| compound | symmetry | system | observed | functional | remark | result |
|---|---|---|---|---|---|---|
| rhombohedral RbMn₂PuCl₈ | #155 | - | - | r2SCAN+U+rVV10 | - | magnitude of m_s(Mn) with SOC 4.26 Bohr magnetons; magnitude of m_s(Pu) with SOC 4.60 Bohr magnetons; net spin magnetic moment including spin–orbit interaction 14.87 μB per formula unit |
| Rb2PdH4 | I4/mmm | - | - | r2SCAN+rVV10 | doubtful: it includes the strain energy of another functional's geometry | ΔE_f -0.34 eV/atom |
| RuO2 | P42/mnm | -0.75% biaxial strain in the (001) plane | - | mBEEF | - | electronic DOS in a window of about ±0.2 eV centered on the Fermi energy 0.472 states/eV per atom; strain energy 1.807 meV/atom; average in-plane stress (σ_xx + σ_yy)/2 (tensile > 0) -3.361 GPa |
| hexagonal LaPdTe | #187 | - | - | HSE06 | - | calculated electronic band gap 0.00 eV |
| triclinic K₂AgCoF₆ | #2 | - | - | r2SCAN+U | - | shortest Co–F distance 1.90 Å; shortest Ag–F distance 2.35 Å; shortest K–F distance 2.71 Å |
| orthorhombic Cu₂HgSnS₄ | #31 | - | - | r²SCAN | - | incompressibility 70 GPa |
| rhombohedral In₃Al₂P₂Sb₃ | #160 | - | - | PBEsol | - | c44 23.60 GPa; ν_H 0.292; H_V (empirical estimate) 3.993 GPa; speed of sound (longitudinal, polycrystalline) 4.330 km s⁻¹; transverse sound velocity v_t of the polycrystalline aggregate 2.348 km s⁻¹; Debye temperature Θ_D from the average sound velocity 255.1 K |
| orthorhombic BiSeI | #62 | - | - | r2SCAN+rVV10 | - | Bi-projected mean phonon frequency 74 cm⁻¹; Se-projected mean phonon frequency 143 cm⁻¹; I-projected mean phonon frequency 70 cm⁻¹ |
| orthorhombic NaScCl₄ | #60 | - | - | r2SCAN+rVV10 | - | ⟨q_Bader⟩(Na) 0.89 e; ⟨q_Bader⟩(Sc) 2.02 e; ⟨q_Bader⟩(Cl) -0.73 e |
| tetragonal Ag₂InGaTe₄ | #82 | V_{Ga} | - | r2SCAN+rVV10 with HSE06 band edges | further charges may be stable | unpaired electron number in the q = 0 state 1; unpaired electron number in the q = -1 state 0.00; unpaired electron number in the q = -3 state 0.00 |
| cubic Co₅PtS₈ | #216 | - | - | r²SCAN | - | mean onsite force constant of the cobalt atoms 200 N/m; mean onsite force constant of the platinum atoms 156 N/m; mean onsite force constant of the sulfur atoms 180 N/m |
| amorphous (SiO₂)₀.₆₂₁(Bi₂O₃)₀.₂₄₂(HfO₂)₀.₁₃₇ | - | - | - | r2SCAN+rVV10 | a learned potential made the glass | harmonic vibrational heat capacity per unit mass at 100 K 0.156 J g⁻¹ K⁻¹; harmonic vibrational heat capacity per unit mass at 150 K 0.219 J g⁻¹ K⁻¹; harmonic vibrational heat capacity per unit mass at 200 K 0.269 J g⁻¹ K⁻¹; harmonic vibrational heat capacity per unit mass at 250 K 0.308 J g⁻¹ K⁻¹; harmonic vibrational heat capacity per unit mass at room temperature 0.339 J g⁻¹ K⁻¹; harmonic vibrational heat capacity per unit mass at 400 K 0.384 J g⁻¹ K⁻¹ |
| rhombohedral K₂CaSnBr₆ | #146 | - | - | r2SCAN+rVV10 shifted to the HSE06 gap | - | real part of the refractive index at 589 nm with the electric field perpendicular to c 1.94; real part of the refractive index for E ∥ c at 589 nm 1.93 |
| monoclinic C₁₆H₁₀HgN₄S₄ | #5 | 2 GPa | C16H10HgN4S4 (C2) at ambient pressure: volume = 12.51 Å³/atom (105 K, diffraction) | HSE06+D3 | - | volume 11.2 Å^3/atom |
| Tl3Bi2MnTe6 | C2/m | - | - | r2SCAN+rVV10 | - | total DOS at the Fermi energy calculated with SOC 0.34 per eV per atom |
| F-43m InSb(110) on Pnnm In4Te3(010) | - | - | - | r2SCAN+rVV10 | - | W_sep 0.365 J m-2; shortest interatomic distance across the interface 3.00 Å; interfacial dipole shift 0.233 eV |
| hexagonal Sc₅Si₃ | #193 | Zr_{Sc} (15-fold site), substituted fraction x = 1/20 | - | PBEsol | - | lattice parameter a 7.834 Å; c 5.731 Å; average of the 15 shortest interatomic distances from the doping site 3.202 Å; relative change in volume per atom -0.277 % |
| tetragonal CaInTe₂ | #123 | - | - | r2SCAN+rVV10 | - | Te 5p-band center vs. E_F (occupied states) -2.74 eV |
| Pt2Al | I4/mmm | - | - | PBEsol | - | frequency of the lowest Γ-point optical mode (negative values denote imaginary frequencies) 72.65 cm⁻¹; phonon contribution to the basal-plane electrical resistivity at room temperature 4.329 μΩ-cm; phonon-induced electrical resistivity in the c direction at room temperature 6.425 μΩ-cm; electron-phonon coupling constant λ 0.250; electronic mean free path ℓ at room temperature 19.47 nm |
| rhombohedral CoSi(BO₃)₂ | #148 | - | - | r2SCAN+U | without LO-TO splitting | highest Γ-point phonon frequency 1263 cm⁻¹ |
| orthorhombic Pd₂In | #62 | - | formation enthalpy = -181.2 kJ/mol (powder, 320 K, liquid-tin solution calorimetry) | r²SCAN | - | ΔE_f -0.57 eV/atom |
| orthorhombic MnVO₃ | #63 | - | - | r2SCAN+U | - | total magnetic moment per atom 1.20 Bohr magnetons per atom |
| trigonal Na₂TlHf₆N₉ | #162 | - | - | PBEsol | - | volume 13.2 Å^3/atom |
| BaLa2CuO5 | I4/mcm | - | - | r²SCAN | - | m*_DOS (electrons) 15 m0; effective density of states in the conduction band at room temperature 1.4e+21 cm⁻³; energy of the next same-spin conduction band above the lowest conduction band 2.43 eV; hole effective mass m_p* 4.0 m0; density of states effective mass of holes 3.5 m0; 300 K effective density of valence-band states N_V 1.7e+20 cm⁻³ |
| cubic KUO₃ | #221 | V_{U}×, U-rich conditions | - | r2SCAN+U | - | total magnetic moment change ΔM 4 Bohr magnetons |
| tetragonal Ag₂ZnSiSe₄ | #82 | - | - | r2SCAN+SOC | - | intrinsic electrical conductivity in the a direction divided by the relaxation time at 900 K 0.0024 ×10¹⁸ per Ω m s; intrinsic σ/τ along c at 900 K 0.0024 ×10¹⁸ per Ω m s |
| orthorhombic MgZnMnO₄ | #74 | - | - | r2SCAN+U | - | E above hull 0.0 meV/atom; ρ 4.85 g/cm³ |
| A15 Mo₃Os | #223 | - | - | r²SCAN | - | optical dielectric constant (real part, 633 nm) -11; ε_2 at 633 nm 36 |
| amorphous Zr50Nb30La20 oxide | - | - | - | r2SCAN+rVV10 | a learned potential made the glass | Born effective charge averaged over La atoms 4.44 e; Born effective charge averaged over Nb atoms 5.67 e; Born effective charge averaged over O atoms -2.55 e; Born effective charge averaged over Zr atoms 5.29 e |
| hexagonal Zr₂Ge | #189 | - | - | r²SCAN | without LO-TO splitting | highest Γ-point phonon frequency 276 cm⁻¹ |
| orthorhombic MoRh₆Zn₅ | #65 | - | - | r²SCAN | - | ε_2^inter(3 eV) 20; ε_2^inter(5 eV) 7.1 |
| monoclinic C₈H₈N₄O₂S | #9 | - | - | r2SCAN+rVV10 | - | mean C Bader volume 10.4 Å^3; mean H Bader volume 5.4 Å^3; mean O Bader volume 16.8 Å^3; mean N Bader volume 14.7 Å^3; mean S Bader volume 6.8 Å^3 |